formula; symmetry; system; functional; remark; net magnetization [μ_B/atom]; measured
pyrochlore Y2Ti2O7; #227; -; DFT-r2SCAN; -; 0.00; -
Zr9Sn3C8; #166; -; DFT-r2SCAN; -; 0.00; -
CuSc2S4; Fd-3m; -; DFT-r2SCAN; -; 0.00; -
monoclinic CuF2; -; -; DFT-r2SCAN; -; 0.00; -
GeSi; #151; -; r²SCAN+rVV10; -; 0.00; -
CsRbFeCl4; P-1; -; r²SCAN+U+rVV10; -; 0.00; -
Pr2O2S; #194; -; r²SCAN+rVV10; 4f moments left out; 0.00; -
DyZnSi; #187; -; WC; -; 1.61; -
CaBe2Zn9; I41/amd; -; DFT-r2SCAN; -; 0.00; -
Hf3Ti2Al; #65; -; DFT-r2SCAN; -; 0.00; -
Ni3Fe; Pmmm; -; r²SCAN+rVV10; -; 1.26; Ni3Fe (Pm-3m): saturation moment per atom = 1.183 μB (magnetic induction)
Ni3Pd3Se8; #166; -; DFT-r2SCAN; -; 0.03; -
KBiTe2; #166; -; DFT-r2SCAN; -; 0.00; -
LiFe6Ge6; #191; -; DFT-r2SCAN; -; 0.00; -
BaSrCuO3; #59; (2,2) superlattice; DFT-r2SCAN; doubtful; 0.04; -
Fe5Co4Ni; #83; +3% shear deformation between [100] and [001]; optPBE-vdW; -; 2.08; unstrained Fe5Co4Ni (alloy, Im-3m): saturation moment per atom = 2.126 μB (300 K, VSM saturation at room temperature)
Cu2Ni3Se8; #12; -; DFT-PBEsol; -; 0.00; -
Sr2AuGe3; #69; -; DFT-r2SCAN; -; 0.00; -
Ca2WAl; P63/m; -; DFT-r2SCAN; -; 0.00; -
Ba2LaRuO6; R-3; -1% uniaxial strain along [11-20]; DFT-PBEsol; not the ground state; 0.30; -
Pt3Ni (11-20) surface; #166; t_film = 5.4 Å; HSE03; -; 0.66; -
Fe4Pt; #87; two-up, one-down spin sequence; AM05; -; 0.43; -
ZrTiS6; #6; -; vdW-DF-cx; -; 0.00; -
K3Mg2PuCl9; #12; -; r²SCAN+rVV10; -; 0.40; -
Co7Ni2; #162; -; r²SCAN+rVV10; -; 1.57; -
V4NiGaC2; #187; -; DFT-r2SCAN; -; 0.03; -
CrTiV2O6; #146; -; r²SCAN+U; -; 0.00; -
BaCu3O4; #65; -; r²SCAN+U; -; 0.00; -
Rb2KCrH6; Fm-3m; -; DFT-r2SCAN; -; 0.00; -
Cd2TeSe; #115; -; r²SCAN+rVV10; -; 0.00; -
Ba3Ta4TcO15; #127; -; DFT-r2SCAN; -; 0.00; -
tephroite (Mn2SiO4); -; -; PBE+U; in its own antiferromagnetic order; 0.00; -